Within r2SCAN+U, Y2MgMnO6 (C2/m) is found to have an elastic stiffness C11 of 297 GPa, an elastic stiffness C12 of 84.1 GPa, an elastic stiffness C13 of 125 GPa, an elastic stiffness C22 of 309 GPa, an elastic stiffness C23 of 110 GPa and an elastic stiffness C33 of 313 GPa. Within PBEsol, Pd3CuIn (C2/c) is found to have a formation energy per atom of -0.34 eV/atom. A neutral Ge vacancy in RuFeLaGe$_{2}$ (No. 119) (25-atom supercell, referenced to the pure elements) was studied in r²SCAN (remark: doubtful: the cells may be in different spin or electronic states, so their differences needn't come from the stated change), where its defect formation energy equals 1.29 eV. Within HSE06, Sn$_{3}$MnNa$_{4}$S$_{8}$ (No. 166) is found to have a computed E$_{gap}$ of 0.00 eV. Within r²SCAN, BaC$_{2}$O$_{2}$N$_{2}$ (barium cyanate) (No. 167) (absolute temperature 600 K) is found to have a κ$_{L}$ of 0.89 W/(m K), a k$_{L}$ (no isotope scattering) of 0.89 W/(m K), a κ$_{lat}$ (grain size 100 nm) of 0.83 W/(m K), a thermal diffusivity α (lattice only) of 0.38 mm²/s, a constant-volume heat capacity of 2.31 MJ/(m³ K) and a mode-heat-capacity-weighted average anharmonic linewidth as a percentage of frequency of 7.6. tetragonal lithium manganese dioxide (No. 141) was studied in r2SCAN+U, where its largest sphere-integrated spin magnetic moment equals 3.30 Bohr magnetons, its mean spin splitting ⟨ΔE$_{s}$⟩ of the filled bands (topmost 1 eV) equals 0.079 eV and its average spin splitting within 1 eV above the conduction band minimum equals 0.012 eV. As measured, LiMnO2 (Pmmn) has an ordered moment of 3.69 μB (for Mn, 11 K, neutron powder diffraction). A native Ge interstitial in SnGe$_{7}$Te$_{8}$ (No. 160) was studied in r2SCAN+rVV10 with HSE06 band edges, where its d$_{FC}$ (electron capture, initial charge state -1) equals 0.11 eV, its avg. phonon energy (e⁻ capture at q = -1) equals 13 meV and its lower bound on the electron–phonon coupling strength (Huang–Rhys S) for electron capture at defect charge -1 equals 8.4. ZrNiGe (P63mc) was studied in PBEsol, where its B$_{0}$ equals 157 GPa. Within r2SCAN+rVV10, Pb$_{2}$CdMgO$_{4}$ (No. 25) is found to have an E$_{onset}$ (α = 10 μm⁻¹) of 2.344 eV, an optical reflectance for 589 nm light of 23.37 %, a n at 589 nm of 2.871, an extinction coefficient k at 589 nm of 0.022, a n at 193 nm of 1.863 and an extinction coefficient k at 193 nm of 1.386. GaPdSrBa (No. 160) was studied in r2SCAN+rVV10 (remark: metallic, and in good metals electrons carry most of the heat), where its r²SCAN Wiedemann-Franz electronic thermal conductivity κ$_{el}$ at room temperature equals 8.7 W/(m K), its ratio of bulk modulus to shear modulus equals 5.04, its longitudinal sound velocity v$_{L}$ equals 2.32 km s⁻¹, its transverse wave speed c$_{T}$ equals 0.92 km s⁻¹, its average sound speed v$_{avg}$ equals 1.04 km s⁻¹, its T$_{Debye}$ equals 94 K and its lower limit of lattice thermal conductivity equals 0.21 W/(m K). Within r²SCAN, ZnAu$_{3}$Sc$_{4}$ (No. 166) is found to have a hyperbolic window width of 0.00 eV and a mean interband ε″ (800–2500 nm) of 27. zinc-blende GaN (F-43m) (temperature: 300) was studied in PBEsol, where its PBEsol phonon thermal conductivity in the c direction at room temperature from the Boltzmann transport equation equals 215.61 W/(m K). In experiments on GaN (P63mc), the thermal conductivity is 2 W/(cm K) (single crystal, 1e+18 carriers per cm³, along c, 298 K, n-type, laser flash). Interstitial H in Sr2CaO3 (P-3m1) was studied in DD-RSH-CAM, where its (+/-) defect level above the top of the valence band equals 4.74 eV and its (+/-) defect level below the bottom of the conduction band equals 1.75 eV. Within HSE06, NaMg$_{2}$(SO$_{3}$)$_{2}$(OH)·H$_{2}$O (No. 2) is found to have a computed direct gap E$_{g}$^dir of 6.55 eV and a bandgap calculated with spin–orbit coupling (SOC) of 6.48 eV. Cu$_{9}$Mn$_{3}$Ce$_{2}$As$_{7}$ (No. 174) was studied in PBEsol+DMFT at 600 K with a fixed double counting and no 4f levels on trivalent Ce, paramagnetic, where its E$_{g}$ (DMFT, paramagnetic) equals 0.0 eV, its maximum root-mean-square z component of the instantaneous local moment in DMFT equals 3.91 Bohr magnetons and its largest long-lived local moment along one axis in paramagnetic DMFT equals 3.81 Bohr magnetons. Within r2SCAN with hybrid band edges, the interface between a-In$_{0.8}$Ta$_{0.2}$O$_{1.7}$ and GaN (remark: a learned potential made the glass) is found to have a valence band offset (VBO, barrier for holes) of 1.27 eV.